DFT results

| Compound | Space group | System | Method | Remark | Result | observed |
|---|---|---|---|---|---|---|
| Mg₄Rh₂SnGe | P-6m2 | - | r2SCAN | metallic, and in good metals electrons carry most of the heat | Pugh's ductility index (B/G) 1.92; longitudinal wave velocity 5.29 km/s; speed of sound (transverse waves) 2.93 km/s; average sound speed v_avg 3.27 km/s; ΘD 369 K; minimum phonon thermal conductivity 0.89 W m⁻¹ K⁻¹ | - |
| C₁₂H₉ClN₂O₄ | P-1 | - | r2SCAN+rVV10 | - | G 5.6 GPa; E-modulus 14.9 GPa; negative ratio of transverse to axial strain 0.34; calculated density 1.68 g/cm^3; K 13.9 GPa; universal elastic anisotropy index 11 | - |
| CdGaON | Pca21 | N vacancy, in equilibrium with the phases into which the crystal would decompose | r2SCAN with HSE06 band edges | further charges may be stable | E_form (EF at midgap) 1.25 eV | - |
| Y₂Al₃Si | Pmm2 | - | r2SCAN | - | Re εr at 633 nm wavelength -0.67; imaginary dielectric function ε2(633 nm) 27 | - |
| DyCuOSe | P4/nmm | - | r2SCAN+SOC | not the ground state | DOS within ~0.2 eV of EF 0.631 states/eV per atom; maximum spin magnetic moment on a single atom 4.717 μ_B; largest magnitude of the atomic orbital moment μL 0.622 μ_B | - |
| matlockite-type NdOCl | - | Nd vacancy | r2SCAN with HSE06 band edges | - | emission bandwidth at room temperature for electron capture by a center of charge -2 0.61 eV | - |
| Sc₂SnO₅ | Cmc2₁ | - | PBEsol | - | average electron effective mass 0.52 m_e | - |
| Ca₃Au | Cmcm | - | r2SCAN | - | density of states at the Fermi energy including spin-orbit interaction 0.82 per eV per atom | - |
| Y₂O₃ | R-3c | - | r2SCAN | - | calculated smallest direct gap 5.18 eV | Y2O3 (bixbyite, Ia-3): band gap 5.5 eV |
| Fe5Co4Si | R-3m | - | r2SCAN | - | net spin moment 1.99 μ_B/atom | - |
| Fr3InGa8 | I-4m2 | - | r2SCAN | - | E_hull 0.0 meV per atom; calculated density 6.58 g/cm^3; spin-orbit-corrected formation energy per atom -0.186 eV per atom | - |
| paradamite (Zn₂(AsO₄)(OH)) | - | electron carriers | HSE06 with spin–orbit coupling | - | (PF/τ)_max (300 K) 2.5 ×10¹⁰ W/(m K² s); (PF/τ)_max (600 K) 7.0 ×10¹⁰ W/(m K² s); (PF/τ)_max (900 K) 13 ×10¹⁰ W/(m K² s) | - |